First-principles data

Pr2Zr2O7 pyrochlore by r2SCAN → α_e 2.52, electron polaron binding energy 182 meV, electron polaron effective mass 1.4 mₑ, mean longitudinal optical phonon energy 70 meV
trigonal Li3ScBi2 in P-3m1, #164 by HSE06 → calculated bandgap 0.0 eV
BiB2O4F in P32, Bi vacancy by r2SCAN with HSE06 band edges (remark: further charges may be stable) → (+1/+2) thermodynamic transition level above the valence band edge 1.02 eV, (+1/+2) thermodynamic transition level below the conduction band edge 4.93 eV, (0/+1) thermodynamic transition level above the valence band edge 1.61 eV, (0/+1) thermodynamic transition level below the conduction band edge 4.34 eV, (-3/-2) thermodynamic transition level above the valence band edge 2.31 eV, (-3/-2) thermodynamic transition level below the conduction band edge 3.64 eV
Al2O3 in Pbcn by r2SCAN → frequency of the strongest IR mode 542 cm^-1, IR intensity of the most intense mode 784 km/mol, summed IR intensity ΣI_IR 4193 km/mol, frequency of the highest polar LO mode 901 cm^-1
monoclinic SrMnOSe in P21/m, #11 by r2SCAN → stiffness matrix element C11 57.3 GPa, stiffness matrix element C12 26.0 GPa, stiffness matrix element C13 30.7 GPa, stiffness matrix element C22 86.2 GPa, stiffness matrix element C23 39.3 GPa, stiffness matrix element C33 56.5 GPa
orthorhombic ScNiGa2(001) surface in Cmcm, #63, Ga-terminated, with ScNi beneath by r2SCAN → surface formation energy 1.9 J m-2
hexagonal Mg2Co3O8 in P63mc, #186 by r2SCAN+U → μ_0M_s 0.27 T
orthorhombic AgRhF7 in Pnma, #62 by r2SCAN shifted to the HSE06 gap → calculated E_onset − E_g 0.01 eV, direct absorption edge (α = 10 μm⁻¹) 2.07 eV, direct-transition absorption coefficient α(589 nm) 16 per μm, theoretical maximum power conversion efficiency of a 0.5 μm thick solar cell from direct absorption 23.5 %
hexagonal CaCuAs in P63/mmc, #194 by AMSET without the carriers' screening of phonons (r2SCAN's bands fitted to HSE06's, with spin-orbit coupling) → AMSET-calculated hole mobility μ_h at 600 K 123 cm2/V·s, peak thermoelectric power factor (PF) for holes calculated with AMSET at 600 K 18.3 μW/(cm K²), p-type Seebeck coefficient S (10¹⁹ cm⁻³, 600 K, AMSET) 241 uV/K, dimensionless figure of merit at 600 K, optimized over hole concentration, for an assumed phonon thermal conductivity 0.51, μ_h (AMSET, 600 K, second-best axis) 168 cm2/V·s, 1/τ_POP (holes, pure crystal, 600 K) 66.3 per ps
tetragonal MoPdCo2Ge2 in P4mm, #99 by r2SCAN (remark: doubtful: the average over energy may be far from the value at the Fermi level itself, and can even change the other way) → D(E) averaged from about 0.4 eV below to about 0.4 eV above E_F 0.893 states/eV per atom
orthorhombic SrScCu10 in Pmmm, #47 by r2SCAN → interband ε_2 at 3 eV 9.3, interband ε_2 at 5 eV 5.6
P63/mmc MoS2(0001) on P-3m1 La2O2S(0001) by r2SCAN+rVV10 with HSE06 band edges → VBO (MoS2 relative to La2O2S) 0.231 eV, CBO (MoS2 relative to La2O2S) -2.41 eV
Ti2IrPd2PtAl2 in P-4m2 by r2SCAN → real part ε_1 of the complex permittivity for 633 nm light 2.6, optical dielectric constant (imaginary part, 633 nm) 11
triclinic TaPCl10 in P-1, #2 by r2SCAN + spin-orbit coupling → r2SCAN E_g w/ SOC 2.96 eV
Pb2Zn3S2Se3 in R3m by PBEsol → softest optical mode frequency at q = 0 (negative if unstable) -26.53 cm^-1
Rb2BeF4 in Pnma, (100) surface, ending in Rb over F, from the bulk band edges by r2SCAN → surface ionization potential (IP) 7.2 eV
SnO2(100) (P42/mnm)/Cs2PtC2(10-10) (P-3m1) by r2SCAN+rVV10 → work of separation per unit area 0.60 J m-2, d_min (film–substrate) 2.96 Å, interface dipole (ID) 3.75 eV
monoclinic AgAuSe4 in P2/c, #13, at T = 600 K by r2SCAN → median speed of heat-carrying phonons along the lowest-κ direction 1.0 km s⁻¹, median phonon lifetime (heat-carrying modes, minimum-κ direction) 11 ps
monoclinic BaAuSb3 in P21/m, #11 by r2SCAN+rVV10 → Sb 5p PDOS per atom integrated over occupied states 3.6, E_F-referenced center of mass of the occupied Sb 5p partial DOS -3.12 eV
tetragonal ZrZn3Al2 in P4/mmm, #123 by LDA → enthalpy of formation -0.3 eV atom⁻¹
Co77B23 amorphous alloy (at.%) by r2SCAN (remark: a learned potential made the glass) → harmonic vibrational heat capacity per unit mass at 100 K 0.220 J g⁻¹ K⁻¹, harmonic vibrational heat capacity per unit mass at 150 K 0.319 J g⁻¹ K⁻¹, harmonic vibrational heat capacity per unit mass at 200 K 0.379 J g⁻¹ K⁻¹, harmonic vibrational heat capacity per unit mass at 250 K 0.418 J g⁻¹ K⁻¹, harmonic vibrational heat capacity per unit mass at 300 K 0.444 J g⁻¹ K⁻¹, harmonic vibrational heat capacity per unit mass at 400 K 0.474 J g⁻¹ K⁻¹
monoclinic C5H13NO in P21/c, #14 by r2SCAN+rVV10 → hull distance 62 meV per atom, E_coh per atom 4.13 eV atom⁻¹, calculated density 1.16 g/cm^3
monoclinic Co3O5F in P2/m, #10 by r2SCAN+U → stiffness matrix element C44 104 GPa, stiffness matrix element C55 191 GPa, stiffness matrix element C66 121 GPa, stiffness matrix element C15 18.7 GPa, stiffness matrix element C25 10.4 GPa, stiffness matrix element C35 35.0 GPa
W in Im-3m by WC → D(E) averaged from about 0.2 eV below to about 0.2 eV above E_F 0.468 states/eV per atom, average v_F 8.146 10⁵ m/s, unscreened plasma energy averaged over polarisation directions 7.760 eV, directionally averaged resistivity–mean free path product 8.003 10⁻¹⁶ Ω m²; vs measured: plasma energy = 6.4 eV; W (Im-3m): product of resistivity and mean free path = 10.1 10⁻¹⁶ Ω m² (film, by Fuchs' model, Fuchs-Sondheimer fit of resistivity against thickness)
trigonal La2Pd6B(0001) surface in P-3m1, #164, d_slab = 21.2 Å by r2SCAN+SOC → electron work function 3.8 eV
cubic Fe2GeO4 in Fd-3m, #227, geometry optimized at the r²SCAN+U level by HSE06 → calculated bandgap 2.1 eV; vs measured: optical gap = 2.3 eV (spinel, single crystal, approximate, optical absorption edge)
diamond (C), lattice vacancy by HSE06 → ZPL energy for electron capture by the 0 charge state 3.25 eV, mean phonon energy E_ph for capture of an electron by the 0 charge state 120 meV
orthorhombic Ba2CdAs2 in Cmc21, #36, mobile electrons by r2SCAN + spin-orbit coupling (remark: The undoped crystal's own electrons and holes change the coefficient by 10 μV/K or more up to 10¹⁸ per cm³ at 900 K, and the second set's often at heavier doping and lower temperature too. Those values hang on the gap, and on giving electrons and holes the same relaxation time. r2SCAN usually makes a gap too narrow. HSE06 gives these bands a gap of 1.03 eV) → thermopower at 300 K for a doping level of 1e+18 cm⁻³ -278 uV/K, thermopower at 300 K for a doping level of 1e+19 cm⁻³ -113 uV/K, thermopower at 300 K for a doping level of 1e+20 cm⁻³ -39 uV/K
tetragonal CsK2SbO4 in I-42m, #121, P = 5 GPa by r2SCAN+D3(BJ)-ATM+SOC → calculated bandgap 3.7 eV
NaCaPt4 in F-43m by Eliashberg theory (on r2SCAN's linear response, with PBEsol's spin-orbit correction) → linear specific heat coefficient γ_el (r2SCAN, incl. any SOC correction) 4.57 mJ/(mol K²), T_c (anisotropic Eliashberg, r2SCAN, any SOC correction included) 0.0 K, λ_e-ph 0.20, isotropic Migdal–Eliashberg critical temperature 0.0 K, electron–phonon coupling constant times mean square phonon energy (r2SCAN, including any spin–orbit correction) 32 meV², logarithmic moment ω_log of the Eliashberg spectral function at the r2SCAN level, after any spin-orbit correction 11.6 meV
tetragonal Y2NbMnSi2 in P-4m2, #115 by r2SCAN → mean Bader charge on yttrium atoms 1.51 e, mean Bader charge on niobium atoms 0.61 e, mean Bader charge on manganese atoms 0.09 e, mean Bader charge on silicon atoms -1.86 e
tetragonal RhPt9Al2 in P4/mmm, #123 by r2SCAN → plasma frequency 4.01 eV, rms electron group velocity at E_F 3.19 ×10⁵ m/s, λ × ρ_0 11.1 ×10⁻¹⁶ Ω m², min. plasma freq. 3.28 eV, max. plasma freq. 4.32 eV, product of bulk resistivity and mean free path (ρ_0λ) along the optimal axis 9.85 ×10⁻¹⁶ Ω m²